DFT results

Compound  Symmetry  System  experiment  Theory  Remark  Result
Hg3Ge3Si5O17  P1  -  -  an optimally tuned hybrid (PBE-based)  -  tuned amount of Fock exchange in the short range 47.0 %; WF spread Ω for the orbital used to tune the hybrid 2.63 Å²
hexagonal zinc(II) selenide  -  (10-10) surface plane, 7.0 Å film  ZnSe (F-43m): surface electron affinity = 4.06 eV  PBEsol+D3(BJ)  -  conduction band minimum below the vacuum level 3.87 eV
Tl2CaTa2O7  C2/m  -  -  r2SCAN+rVV10  -  incompressibility 91 GPa
CoF4  R-3  -  -  r2SCAN+U  -  max. atomic moment 3.17 Bohr magnetons; magnetization 0.00 T; magnetic energy difference ΔE = E_other − E_FM (lowest-energy other order) -2 meV per magnetic atom
tetragonal lanthanum oxide chloride  P4/nmm  -  -  r2SCAN  -  lowest ω_opt(Γ) (< 0 if imaginary) 116.6 1/cm
ferrous oxide  P3121  -  FeO (Fm-3m): ordered moment = 4.03 μB (for Fe, for the composition Fe₀.₉₉O, at 8 K, by neutron diffraction, on a powder)  r2SCAN+U  -  max. atomic moment 3.37 Bohr magnetons; magnetization 0.00 T; magnetic energy difference ΔE = E_other − E_FM (lowest-energy other order) -42 meV per magnetic atom
TcVAc2O6  P21/c  -  -  r2SCAN  -  crystal density 8.94 g/cm3; cohesive energy of the solid 6.45 eV/atom
ordered Cd0.5Hg0.5S  Cm  -  -  PBE  doubtful: it includes the strain energy of another functional's geometry  ΔE_mix vs. P63mc CdS and P63mc HgS 3.045 meV atom⁻¹